Formula  Symmetry  System  Functional  Remark  Result  lab value
Cd₂GeAs₄  Pnma, no. 62  -  HISS  -  calculated widest gap near the Fermi level 0.977 eV; calculated gap between filled and empty levels 0.977 eV  -
CdIn₅Al₆N₁₂  Amm2, no. 38  close pair  PBEsol  -  calculated widest gap near the Fermi level 0.670 eV; calculated gap between filled and empty levels 0.000 eV  -
ZnAlPS  R3m, no. 160  gallium on the zinc site, 1 in 16  HSE06  -  calculated widest gap near the Fermi level 2.676 eV; calculated gap between filled and empty levels 0.000 eV  -
Mo3S5Te  -  P substituting for S (site 3 of 5) in a sheet, 1 in 15  HSEsol  -  calculated widest gap near the Fermi level 1.214 eV; calculated gap between filled and empty levels 0.673 eV; net spin moment of the cell 1 μB; largest spin moment on one atom 0.139 μB  -
K₂PdS₂  Immm, no. 71  copper on the palladium site, 1 in 7  HSE06  -  calculated widest gap near the Fermi level 1.666 eV; calculated gap between filled and empty levels 1.666 eV; net spin moment of the cell 1 μB; largest spin moment on one atom 0.439 μB  -
CdSbP  C2, no. 5  -  r²SCAN  -  calculated widest gap near the Fermi level 0.512 eV; calculated gap between filled and empty levels 0.512 eV  -
InGa7P6As2  Cm  -  N12  -  calculated widest gap near the Fermi level 1.318 eV; calculated gap between filled and empty levels 1.318 eV  -
γ-GaSe  -  zirconium on the gallium site (site 1 of 2), 1 in 14  HSE06+D3(BJ)  doubtful  calculated widest gap near the Fermi level 0.759 eV  undoped GaSe (R3m): band gap = 2.1 eV (Photoluminescence)
Ac₃O₄I  P4/mmm, no. 123  -  HSE06  -  calculated widest gap near the Fermi level 3.857 eV; calculated gap between filled and empty levels 3.857 eV  -
CsCaP  P4/nmm, no. 129  -  DD-r²SCANH  -  calculated widest gap near the Fermi level 2.888 eV; calculated gap between filled and empty levels 2.888 eV  -
Ag₂MnSnS₄  I4̄, no. 82  bismuth on the tin site, 1 in 4  optPBE-vdW  doubtful: the moment doesn't fit the electron count, so bands are partly filled on this k-mesh  calculated widest gap near the Fermi level 0.578 eV; calculated gap between filled and empty levels 0.000 eV  undoped Ag2MnSnS4 (monoclinic): band gap = 2.0 eV
Li₃AlGa₂O₆  Cm, no. 8  neutral oxygen vacancy (site 2 of 4), 36-atom cell  HSE06  -  calculated widest gap near the Fermi level 2.835 eV; calculated gap between filled and empty levels 2.835 eV  -
Rb₂ZrCl₄Br₂  C2/m, no. 12  -  B1WC  -  calculated widest gap near the Fermi level 4.360 eV; calculated gap between filled and empty levels 4.360 eV  Rb2ZrCl4Br2 (alloy, Fm-3m): optical gap = 3.78 eV (optical band gap)
MgAl2O4  Cmcm  Co substituting for Al, 1 in 20  r²SCAN  doubtful  calculated widest gap near the Fermi level 2.413 eV  -
Pb₂Cd₂SnSe₅  C2/m, no. 12  neutral cadmium vacancy, 30-atom cell  r²SCAN+rVV10  -  calculated widest gap near the Fermi level 0.290 eV; calculated gap between filled and empty levels 0.000 eV  -
BeCd4Se5  I-4  -  HSE06  -  calculated widest gap near the Fermi level 1.924 eV; calculated gap between filled and empty levels 1.924 eV  -
trirutile Ta₂VO₆  -  tellurium on the tantalum site, 25% Te  HISS  not the ground state; doubtful  calculated widest gap near the Fermi level 2.281 eV  -